Simulation summary

formula	space group	case	theory	result	lab value
titanium nickel silicide (TiNiSi₂)	No. 129	-	DFT-PBEsol	lowest optical phonon at the zone centre (negative if imaginary) 155.0 cm⁻¹; mean linear thermal expansion coefficient at 300 K 9.141 10⁻⁶/K; mean Grüneisen parameter at 300 K 1.421; heat capacity at constant pressure at 300 K 89.48 J/(mol K); entropy at 298.15 K 90.20 J/(mol K)	-
titanium platinum silicide (TiPtSi)	No. 62	-	DFT-PBEsol	lowest optical phonon at the zone centre (negative if imaginary) 78.58 cm⁻¹; mean linear thermal expansion coefficient at 300 K 7.561 10⁻⁶/K; mean Grüneisen parameter at 300 K 1.850; heat capacity at constant pressure at 300 K 67.02 J/(mol K); entropy at 298.15 K 80.07 J/(mol K)	-
Ti₆InSn intermetallic	No. 200	-	DFT-PBEsol	lowest optical phonon at the zone centre (negative if imaginary) 96.42 cm⁻¹; mean linear thermal expansion coefficient at 300 K 9.790 10⁻⁶/K; mean Grüneisen parameter at 300 K 1.520; heat capacity at constant pressure at 300 K 198.00 J/(mol K); entropy at 298.15 K 258.00 J/(mol K)	-
MgIn₃ intermetallic	No. 221	-	DFT-PBEsol	lowest optical phonon at the zone centre (negative if imaginary) 66.17 cm⁻¹; mean linear thermal expansion coefficient at 300 K 26.43 10⁻⁶/K; mean Grüneisen parameter at 300 K 2.111; heat capacity at constant pressure at 300 K 103.96 J/(mol K); entropy at 298.15 K 196.16 J/(mol K)	-
indium gallium phosphide (InGa₂P₃)	No. 44	-	DFT-PBEsol	lowest optical phonon at the zone centre (negative if imaginary) 76.29 cm⁻¹; mean linear thermal expansion coefficient at 300 K 4.905 10⁻⁶/K; mean Grüneisen parameter at 300 K 0.678; heat capacity at constant pressure at 300 K 133.08 J/(mol K); entropy at 298.15 K 170.22 J/(mol K)	-
V3W5	Im-3m	-	DFT-r2SCAN	lowest optical phonon at the zone centre (negative if imaginary) 148.3 cm⁻¹; mean linear thermal expansion coefficient at 300 K 5.315 10⁻⁶/K; mean Grüneisen parameter at 300 K 1.681; heat capacity at constant pressure at 300 K 188.48 J/(mol K); entropy at 298.15 K 233.68 J/(mol K)	-
ordered Mg₂Si₀.₅Ge₀.₅	No. 166	-	DFT-PBEsol	lowest optical phonon at the zone centre (negative if imaginary) 100.5 cm⁻¹; mean linear thermal expansion coefficient at 300 K 14.77 10⁻⁶/K; thermal expansion coefficient across the c axis at 300 K 14.93 10⁻⁶/K; thermal expansion coefficient along the c axis at 300 K 14.46 10⁻⁶/K; mean Grüneisen parameter at 300 K 1.367; heat capacity at constant pressure at 300 K 69.69 J/(mol K)	-
CaMg2SbAs	P3m1	-	PET-OMAD-S (machine-learned potential)	lowest optical phonon at the zone centre (negative if imaginary) 93.54 cm⁻¹; mean linear thermal expansion coefficient at 300 K 15.67 10⁻⁶/K; thermal expansion coefficient across the c axis at 300 K 14.15 10⁻⁶/K; thermal expansion coefficient along the c axis at 300 K 18.71 10⁻⁶/K; mean Grüneisen parameter at 300 K 1.355; heat capacity at constant pressure at 300 K 119.60 J/(mol K)	-
AgPt	P4/nmm	-	PET-OMAD-S (machine-learned potential)	lowest optical phonon at the zone centre (negative if imaginary) 75.54 cm⁻¹; mean linear thermal expansion coefficient at 300 K 12.20 10⁻⁶/K; mean Grüneisen parameter at 300 K 2.408; heat capacity at constant pressure at 300 K 49.64 J/(mol K); entropy at 298.15 K 80.52 J/(mol K)	-
platinum monoboride (PtB)	No. 164	-	DFT-PBEsol	lowest optical phonon at the zone centre (negative if imaginary) 77.19 cm⁻¹; mean linear thermal expansion coefficient at 300 K 6.438 10⁻⁶/K; thermal expansion coefficient across the c axis at 300 K 7.359 10⁻⁶/K; thermal expansion coefficient along the c axis at 300 K 4.597 10⁻⁶/K; mean Grüneisen parameter at 300 K 1.580; heat capacity at constant pressure at 300 K 38.18 J/(mol K)	-
CdSO4	Cmcm	-	DFT-PBEsol	lowest optical phonon at the zone centre (negative if imaginary) 43.24 cm⁻¹; mean linear thermal expansion coefficient at 300 K 6.840 10⁻⁶/K; mean Grüneisen parameter at 300 K 0.540; heat capacity at constant pressure at 300 K 102.54 J/(mol K); entropy at 298.15 K 125.22 J/(mol K)	CdSO4 (orthorhombic, Pmn21): standard entropy = 123 J/(mol K) (298 K); CdSO4 (α): heat capacity = 99.6 J/(mol K) (298 K)
A15 Nb₃Sb	-	4 GPa	DFT-r2SCAN	lowest optical phonon at the zone centre (negative if imaginary) 116.9 cm⁻¹; mean linear thermal expansion coefficient at 300 K 6.161 10⁻⁶/K; mean Grüneisen parameter at 300 K 1.674; heat capacity at constant pressure at 300 K 95.88 J/(mol K); entropy at 298.15 K 123.44 J/(mol K)	Nb0.75Sb0.25 (alloy, Pm-3n) at ambient pressure: heat capacity = 24.45 J/(mol K) (300 K, heat-pulse calorimetry)
ordered Ca₀.₅Ba₀.₅TiO₃	No. 38	-	DFT-PBEsol	lowest optical phonon at the zone centre (negative if imaginary) 98.39 cm⁻¹; mean electronic relative permittivity 5.561; heat capacity at constant pressure at 300 K 99.45 J/(mol K); entropy at 298.15 K 103.70 J/(mol K); long-wavelength refractive index (mean over directions) 2.358	-
magnesium zinc oxide (MgZn₂O₃)	No. 164	-	DFT-PBEsol	lowest optical phonon at the zone centre (negative if imaginary) 119.7 cm⁻¹; mean linear thermal expansion coefficient at 300 K 12.51 10⁻⁶/K; thermal expansion coefficient across the c axis at 300 K 12.19 10⁻⁶/K; thermal expansion coefficient along the c axis at 300 K 13.15 10⁻⁶/K; mean Grüneisen parameter at 300 K 1.878; heat capacity at constant pressure at 300 K 126.12 J/(mol K)	-
discandium carbide (Sc2C)	No. 166	-	DFT-r2SCAN	lowest optical phonon at the zone centre (negative if imaginary) 205.6 cm⁻¹; mean linear thermal expansion coefficient at 300 K 6.689 10⁻⁶/K; mean Grüneisen parameter at 300 K 0.862; heat capacity at constant pressure at 300 K 63.36 J/(mol K); entropy at 298.15 K 61.80 J/(mol K)	-
calcium difluoride (CaF2)	No. 62	-	DFT-r2SCAN	lowest optical phonon at the zone centre (negative if imaginary) 88.29 cm⁻¹; mean linear thermal expansion coefficient at 300 K 18.52 10⁻⁶/K; mean Grüneisen parameter at 300 K 1.658; heat capacity at constant pressure at 300 K 66.87 J/(mol K); entropy at 298.15 K 69.78 J/(mol K)	CaF2 (Fm-3m): Grüneisen parameter = 1.83 (298 K); CaF2 (fluorite, Fm-3m): linear thermal expansion coefficient = 18.85 10⁻⁶/K, heat capacity = 66.9 J/(mol K) (298 K), standard entropy = 68.87 J/(mol K) (298.15 K)